{"compound": "monoclinic Ca6Ni5O15", "space_group": "P21", "method": "hybrid DFT (HSE06)", "largest magnitude of the magnetisation integrated over one Ni-centred atomic sphere [Bohr magnetons]": 0.86, "largest magnitude of the magnetisation integrated over one O-centred atomic sphere [Bohr magnetons]": 0.14}
{"compound": "monoclinic BaIn2PaBr8", "space_group": "P2/m", "method": "r2SCAN+rVV10", "E_hull [meV/atom]": 74, "crystal binding energy relative to isolated atoms [eV/atom]": 3.71, "D_calc [g/cm3]": 4.67, "formation energy with SOC [eV/atom]": -1.520}
{"compound": "monoclinic Sc2ZrTe4", "space_group": "C2/m", "method": "r2SCAN+rVV10", "D(EF) with spin-orbit interaction [per eV per atom]": 0.23}
{"compound": "YAgMgTe3", "space_group": "P21/m", "method": "r2SCAN+SOC", "energy separation of the spin-split valence bands [meV]": 0.00, "valence-band spin-splitting coefficient α [eV Å]": 0.00, "conduction-band spin splitting [meV]": 0.00, "SOC-induced spin-splitting parameter α (conduction band) [eV Å]": 0.00}
{"compound": "tetragonal Y5Te4S", "space_group": "I4/mmm", "method": "r2SCAN+rVV10", "L*": 59, "CIE 1976 a* coordinate": 15, "b* value": 12, "CIELAB chroma C*": 19}
{"compound": "monoclinic Ga3Al2PAs4", "space_group": "Cm", "system": "(010) face, 6.0 Å thick", "method": "DFT (r2SCAN)", "calculated energy gap [eV]": 0.63}
{"compound": "hexagonal BaIr2", "space_group": "P6/mmm", "method": "DFT (r2SCAN)", "electric field gradient Vzz at Ba [×10²¹ V/m²]": -18.6, "EFG asymmetry parameter η at the Ba site": 0.03, "modulus of the barium nuclear quadrupole coupling e²Qq/h [MHz]": 106, "maximum barium nuclear quadrupole resonance (NQR) frequency [MHz]": 53.0}
{"compound": "rhombohedral Ge3Bi2Se2Te4", "space_group": "R3m", "method": "rev-vdW-DF2", "volume per atom [Å³ per atom]": 28.8}
{"compound": "tetragonal Mg2CrRh5B2", "space_group": "P4/mbm", "system": "(001) face, outermost layer half a layer of Mg2CrB2, subsurface 5 Rh", "method": "DFT (r2SCAN)", "isotropic part of the surface stress tensor (positive for tension) [N/m]": 1.5}
{"compound": "trigonal BeZnTe2", "space_group": "P3m1", "system": "(11-20) face, 8.2 Å thick", "method": "hybrid DFT (HSE06)", "mean nearest-neighbor separation [Å]": 2.450, "geometric slab thickness excluding atomic radii [Å]": 6.904, "separation of the closest pair of atoms [Å]": 2.365}
{"compound": "monoclinic Rb2TlUCl8", "space_group": "P2/m", "method": "r2SCAN+U shifted to the HSE06 gap", "589 nm refractive index for polarization 21° off the c-axis": 1.75, "nb(589 nm)": 1.83, "refractive index at 589 nm in a direction 21° from the a axis": 1.85}
{"compound": "trigonal GaSiS3", "space_group": "P-31m", "system": "electrons in the conduction band", "method": "HSE06+SOC", "max. power factor/τ (T = 300 K) [×10¹⁰ W/(m K² s)]": 12, "max. power factor/τ (T = 600 K) [×10¹⁰ W/(m K² s)]": 32, "max. power factor/τ (T = 900 K) [×10¹⁰ W/(m K² s)]": 53}
{"compound": "monoclinic InZr2SiN5", "space_group": "C2/c", "method": "DFT (r2SCAN)", "formation energy per atom [eV/atom]": -1.26}
{"compound": "Cr2CoPt9", "space_group": "P4/mmm", "method": "DFT (r2SCAN)", "formation energy per atom [eV/atom]": -0.27}
{"compound": "CrB-type YGe", "method": "SevenNet-0 (machine-learned potential)", "formation energy per atom [eV/atom]": -0.92}
{"compound": "hexagonal Ba3RhC3N3", "space_group": "P63/m", "method": "DFT (r2SCAN)", "lattice constant a [Å]": 9.269, "lattice constant c [Å]": 5.818, "experimental value": "a = 9.233, c = 5.816 Å (293 K, synchrotron powder diffraction)"}
{"compound": "hexagonal Ti2AgZnGa2", "space_group": "P-6m2", "system": "at 12 GPa", "method": "r2SCAN+SOC", "volume per atom [Å³ per atom]": 14.5}
{"compound": "amorphous Nb–Ba–Si–O (17.7 at.% Nb, 9 at.% Ba, 6.7 at.% Si and 66.6 at.% O)", "method": "r2SCAN+rVV10", "remark": "a learned potential made the glass", "average BEC of Ba [e]": 2.87, "average BEC of Nb [e]": 5.21, "average BEC of O [e]": -2.13, "average BEC of Si [e]": 3.55}
{"compound": "HfPd3", "space_group": "R-3m", "method": "DFT (r2SCAN)", "resistivity × MFP, worst axis [×10⁻¹⁶ Ω m²]": 34.8}
{"compound": "ilmenite CdSnO3", "space_group": "R-3", "system": "+0.75% uniaxial strain along [11-20]", "method": "DFT-LDA", "volume per atom [Å³ per atom]": 12.8}
{"compound": "Zn7CuO8", "space_group": "P4/mmm", "method": "MACE-MPA-0 (machine-learned potential)", "bulk modulus K [GPa]": 180}
{"compound": "La5Cu2Ag5", "space_group": "C2/m", "method": "DFT (r2SCAN)", "La 5d partial density of states at the Fermi level per eV per La atom": 1.21, "La 4f partial density of states at the Fermi level per eV per La atom": 0.12, "Cu 3d partial density of states at the Fermi level per eV per Cu atom": 0.054, "Ag 4d partial density of states at the Fermi level per eV per Ag atom": 0.049}
{"compound": "tetragonal Sr4IrRu", "space_group": "P4/mmm", "method": "PET-OMat-S (machine-learned potential)", "volume per atom [Å³ per atom]": 32.1}
{"compound": "Ba2Au2SbAs", "space_group": "P-6m2", "method": "r2SCAN+rVV10", "L*": 74, "CIE 1976 a* coordinate": -3, "b* value": 9, "CIELAB chroma C*": 9}